DFT results

dolomite-type BaSn(BO3)2 by HSE06 → calculated band gap Eg 5.72 eV
SnSi7 (space group Pmm2), at 1.5 GPa by GFN1-xTB (tight binding) → calculated band gap Eg 0.00 eV
InGa4PAs4 (space group R3m, rhombohedral), under biaxial strain of +1.5% in the (0001) plane by DD-RSH-CAM → calculated band gap Eg 0.79 eV
Al2O3 (space group P63/mmc, hexagonal) by DD-r²SCANH → calculated band gap Eg 8.02 eV [measured: Al2O3 (α, R-3c): band gap 8.7 eV (single crystal)]
Ra3MnSn2O9 (space group P-3m1) by r²SCAN+U → calculated band gap Eg 0.87 eV
TaNb5C4 (space group C2/m, monoclinic) by r2SCAN → calculated band gap Eg 0.00 eV
RbCsS (space group F-43m) by PBEsol → calculated band gap Eg 1.98 eV
SrSF6 (space group C2/m, monoclinic) by HSE06 → calculated band gap Eg 5.35 eV
Sr7Ru3O13 (space group Pbam, orthorhombic) by r2SCAN → calculated band gap Eg 0.00 eV
ScSb3Se6 (space group P21/m, monoclinic) by G0W0 with spin-orbit coupling → calculated band gap Eg 0.89 eV
FeNi4Pt3 (space group C2/m) by r2SCAN → calculated band gap Eg 0.00 eV
baddeleyite-type NbON (space group P21/c) by HSE06 → calculated band gap Eg 2.82 eV [measured: NbON (P21/c): band gap 2.1 eV (film)]
Tl4CeS4 (space group C2/m, monoclinic) by r²SCAN+rVV10 → calculated band gap Eg 0.79 eV
SrPtSeO6 (space group P312, trigonal) by HSE06 → calculated band gap Eg 4.04 eV
K2CaCd2O4 (space group C2/m, monoclinic) by HSE06 → calculated band gap Eg 2.59 eV
Ce4AsTe3 (space group I4/mmm, tetragonal) by HSE06 → calculated band gap Eg 0.00 eV
Nb3MoCN2 (space group Imm2, orthorhombic) by LDA → calculated band gap Eg 0.00 eV
SrCa3O4 (space group C2/m, monoclinic) by DD-r²SCANH with spin-orbit coupling → calculated band gap Eg 6.50 eV
PrIrP (space group I41md, tetragonal) by r2SCAN (remark: 4f levels left out) → calculated band gap Eg 0.00 eV
CaNi4O8 (space group R-3m, rhombohedral) by HSE06 → calculated band gap Eg 1.76 eV
ZnFeTi(PO4)3 (space group R3c, rhombohedral) by r²SCAN+U → calculated band gap Eg 3.00 eV
MgHfZnGa (space group Pmmm, orthorhombic), (010) plane strained biaxially by +2.25%, remaining dimensions unchanged by r2SCAN → calculated band gap Eg 0.00 eV
BN (space group Pm), no spin by HSE06 → calculated band gap Eg 2.48 eV [measured: BN (phase not stated): band gap 6.4 eV (300 K, indirect)]
Pd4SbTe6I (space group P3m1, trigonal) by r²SCAN+rVV10 → calculated band gap Eg 0.00 eV